First-principles data

monoclinic Pt5P2(001) surface in C2/c, 11.0 Å film | PBEsol | vacuum work function 4.91 eV
triclinic C38H28N2O8 in P-1 | r²SCAN+rVV10 | V_zz(N) -8.11 ×10²¹ V/m² | asymmetry parameter of the electric field gradient at N 0.25 | size of the N NMR quadrupolar coupling C_Q 4.01 MHz | highest N NQR frequency 3.25 MHz
Mg4Ag5Sn in P4/mmm | r2SCAN | formation energy from the elements -0.14 eV/atom
RbKLiAs in R3m | r²SCAN+rVV10 | energy above the convex hull 83 meV per atom | E_coh per atom 2.11 eV/atom | density 2.71 g/cc
monoclinic Ca4InSi in C2/c | r2SCAN | V/N 31.0 Å³ per atom
ZnBe(CN2)2 in I-42d | r²SCANh (remark: without LO-TO splitting) | ω_max(Γ) 2315 cm^-1
rhombohedral LaNi2Ga in R-3m | r2SCAN | L* (CIELAB colour) 79 | CIELAB a* 2 | yellowness (b*) 3 | chroma in the CIE L*a*b* colour space 3
NbV2W in P4/mmm | r2SCAN | Re(ε) at 633 nm 1.9 | ε_2 at 633 nm 25
orthorhombic MnFeGe in Pnma | r2SCAN | V_zz(Ge) 5.83 ×10²¹ V/m² | asymmetry parameter of the electric field gradient at Ge 0.59 | size of the Ge NMR quadrupolar coupling C_Q 27.6 MHz | highest Ge NQR frequency 4.47 MHz
rhombohedral LuAgMgTe3 in R3m, temperature: 600, bands: hse06, carriers: electrons, doping: 19 | AMSET without the carriers' screening of phonons (r²SCAN's bands fitted to HSE06's, with spin-orbit coupling) | n-type Seebeck coefficient S (10¹⁹ cm⁻³, 600 K, AMSET) -471 uV/K | peak n-type thermoelectric power factor S²σ at 600 K from AMSET 19.1 μW/(cm K²) | n-type PF_max at 600 K (AMSET, best axis) 28.6 μW/(cm K²) | thermoelectric power factor (PF) anisotropy ratio, best/worst axis, with electron doping optimised for the best axis (AMSET, T = 600 K) 154.4 | maximum figure of merit zT under electron doping at 600 K using an assumed lattice thermal conductivity 0.78
tetragonal LaFeSn3 in I4mm | r2SCAN | V_zz(La) -1.04 ×10²¹ V/m² | asymmetry parameter of the electric field gradient at La 0.00 | size of the La NMR quadrupolar coupling C_Q 5.17 MHz | highest La NQR frequency 1.11 MHz | V_zz(Fe) 0.71 ×10²¹ V/m² | asymmetry parameter of the electric field gradient at Fe 0.00
orthorhombic iridium(IV) fluoride in Fdd2 | r2SCAN | V/N 12.7 Å³ per atom
KZn2BO3Cl2 in R32, +1.5% biaxial strain in the (0001) plane, other dimensions held | optB88-vdW | computed VBM–CBM gap 3.70 eV; vs lab value: unstrained KZn2BO3Cl2 (R32): optical gap = 6.39 eV (UV absorption)
triclinic Na4NiTeO6 in P-1 | r²SCAN+U | CBM effective mass 0.46 m₀
Mn3.75V1.25SiB2 in I4/mcm, random alloy | r2SCAN | alloy formation energy relative to the end members 10.2 meV per atom | ΔH_mix/[x(1 − x)] 0.087 eV per shared site | total spin moment per atom 0.89 μB/atom | density 6.37 g/cc | volume in excess of the Vegard's law prediction 0.4 %
orthorhombic BaAlSn3 in Cmcm | r2SCAN | size of the Al NMR quadrupolar coupling C_Q 2.16 MHz | highest Al NQR frequency 0.630 MHz
RuCo2AlC in P4/mmm | LDA (remark: doubtful: the smearing may have much effect on the result) | density of states within about 0.2 eV of the Fermi energy 0.726 states/eV per atom | maximum site-projected spin moment 0.000 μB
monoclinic Ta6Nb3Au in P2_1/m | r2SCAN | bulk resistivity times mean free path along the axis where the product is largest 22.8 ×10⁻¹⁶ Ω m²
tetragonal Pd4AgAu5 in P4/mmm | r2SCAN | bare conduction-electron plasma energy E_p 5.61 eV | minimum unscreened plasma energy over polarizations 5.36 eV | localised surface plasmon Q factor (−ε_1/ε_2) for 633 nm light 0.61 | solar absorptance α_s (opaque) 34 % | visible transmittance T_vis at a film thickness of 10 nm 30 % | width of the photon-energy range with hyperbolic dispersion 0.00 eV
orthorhombic GdSn22TaO48 in Cmm2 | r²SCANh | density 7.09 g/cc | E_hull (compound itself excluded from the hull) 21 meV per atom
monoclinic Cu2Au2Zn7 in C2/m | r2SCAN | distance between the nearest copper and zinc atoms 2.48 Å | distance between the nearest gold and zinc atoms 2.63 Å
alpha-quartz silicon(IV) oxide in P3_221, arsenic-for-silicon substitution complexed with an arsenic-for-silicon substitution | HSE06 | association energy (positive means attraction) for As_Si⁺¹ + As_Si⁺¹ → (As_Si–As_Si)⁺² -1.12 eV
RbSr2BiO5 in Immm | HSE06 | computed VBM–CBM gap 2.78 eV
tetragonal Y2ScSb2 in P4/mbm | r²SCAN+rVV10 | plasma frequency 1.77 eV | RMS Fermi velocity 2.38 ×10⁵ m/s | λ × ρ_0 41.1 ×10⁻¹⁶ Ω m² | smallest intraband plasma frequency 1.75 eV | ħω_p (max) 1.81 eV | ρλ along the most favorable axis 34.3 ×10⁻¹⁶ Ω m²
orthorhombic P2O5(100) on a trigonal SiO2(01-11) substrate | r²SCAN+rVV10 with HSE06 band edges | valence band offset ΔE_v (positive if lower in SiO2) -0.89 eV | conduction band offset ΔE_c (positive if lower in SiO2) -1.14 eV
orthorhombic BaPt2Ga in Pmmn | r2SCAN | Re(ε) at 633 nm -5.0 | ε_2 at 633 nm 17
Ba2Fe2As2N in C2/m | r2SCAN | energy above the convex hull 0.0 meV per atom | E_coh per atom 4.29 eV/atom | density 5.89 g/cc
Ba2Sr2Bi2O in I4/mmm, (001) surface, ending in Ba over Bi | r²SCAN+rVV10 | surface energy σ 0.40 J/m2
amorphous Al2O3, rhodium-for-aluminum substitution, mean over sites | r2SCAN (remark: the same calculation in HSE06 failed its lab check; a learned potential made the glass) | E(0/+1) - E_VBM 0.71 eV | E(-1/0) - E_VBM 2.38 eV | E(-2/-1) - E_VBM 3.80 eV
tetragonal Ti4PdPt in P4/mmm | r2SCAN | V_zz(Pd) -7.75 ×10²¹ V/m² | asymmetry parameter of the electric field gradient at Pd 0.00 | size of the Pd NMR quadrupolar coupling C_Q 124 MHz | highest Pd NQR frequency 37.1 MHz
hexagonal Gd3CuSiS7 in P6_3 | r2SCAN | magnetic moment 0.58 μB/atom
CsDy5S8 in C2/m | r²SCAN+rVV10 | density 5.33 g/cc | E_hull (compound itself excluded from the hull) 19 meV per atom